DFT results

At the PBEsol level, B2 WMo shows an electron-phonon coupling constant λ of 0.355 and an electron MFP at room temperature of 14.22 nm.
At the r2SCAN level, rock salt ScP (space group Fm-3m) shows an electron-phonon coupling constant λ of 0.104 and an electron MFP at room temperature of 33.38 nm.
According to PBEsol, NaCl-type YS (uniaxial strain ε = +2% along [110]) (remark: doubtful) has an electron-phonon coupling constant λ of 0.612.
According to r2SCAN, fluorite-type NbH<sub>2</sub> has an electron-phonon coupling constant λ of 0.454 and an electron MFP at room temperature of 6.635 nm.
According to PBEsol, AuIn2 (space group Fm-3m) (+1% uniaxial strain along [110]) has an electron-phonon coupling constant λ of 0.391 and an electron MFP at room temperature of 15.36 nm.
At the PBEsol level, LiAg<sub>7</sub> (space group Fm-3m) (fixed LiPt<sub>7</sub> cell) shows an electron-phonon coupling constant λ of 0.117 and an electron MFP at room temperature of 44.37 nm.
According to PBEsol, WRe (space group Pm-3m) has an electron-phonon coupling constant λ of 1.462 and an electron MFP at room temperature of 2.451 nm.
According to PBEsol, B2 MgY (space group Pm-3m) (remark: doubtful) has an electron-phonon coupling constant λ of 0.538.
According to PBEsol, B2 MgAu (space group Pm-3m) has an electron-phonon coupling constant λ of 0.371 and an electron MFP at room temperature of 16.44 nm.
According to PBEsol, ZrSi<sub>2</sub> (space group Fddd) has an electron-phonon coupling constant λ of 0.356 and an electron MFP at room temperature of 10.54 nm.
At the r2SCAN level, CsCl-type RuAl shows an electron-phonon coupling constant λ of 0.372 and an electron MFP at room temperature of 8.967 nm.
At the r2SCAN level, LiCd (space group Fd-3m) (fixed LiAl cell) shows an electron-phonon coupling constant λ of 0.344 and an electron MFP at room temperature of 16.34 nm.
At the r2SCAN level, B2 RhAl (3 GPa) shows an electron-phonon coupling constant λ of 0.112 and an electron MFP at room temperature of 62.50 nm.
In experiments on unstrained MgB2 (P6/mmm), the electron–phonon coupling constant is 0.89 (polycrystal, 87.7% dense, by McMillan's formula, McMillan formula with Tc = 39 K). At the r2SCAN level, hexagonal MgB<sub>2</sub> (uniaxial strain ε = -0.5% along [11-20]) shows an electron-phonon coupling constant λ of 0.676 and an electron MFP at room temperature of 18.52 nm.
At the PBEsol level, VWSi<sub>4</sub> (space group Cmmm) (fixed TaWSi<sub>4</sub> cell) shows an electron-phonon coupling constant λ of 0.199 and an electron MFP at room temperature of 11.02 nm.
According to PBEsol, Li3Ga2 (space group R-3m) (+1.8% shear strain between [0001] and [11-20]) has an electron-phonon coupling constant λ of 0.344 and an electron MFP at room temperature of 13.38 nm.
According to r2SCAN, rock salt HfC (space group Fm-3m) has an electron-phonon coupling constant λ of 0.189 and an electron MFP at room temperature of 24.80 nm.
According to r2SCAN, fluorite-type CoSi<sub>2</sub> (space group Fm-3m) (8 GPa) has an electron-phonon coupling constant λ of 0.363 and an electron MFP at room temperature of 12.28 nm.
According to r2SCAN, bcc Ba has an electron-phonon coupling constant λ of 0.216 and an electron MFP at room temperature of 13.97 nm.
At the PBEsol level, D022 TiAl<sub>3</sub> (uniaxial strain ε = +2% along [110]) shows an electron-phonon coupling constant λ of 0.173 and an electron MFP at room temperature of 13.79 nm.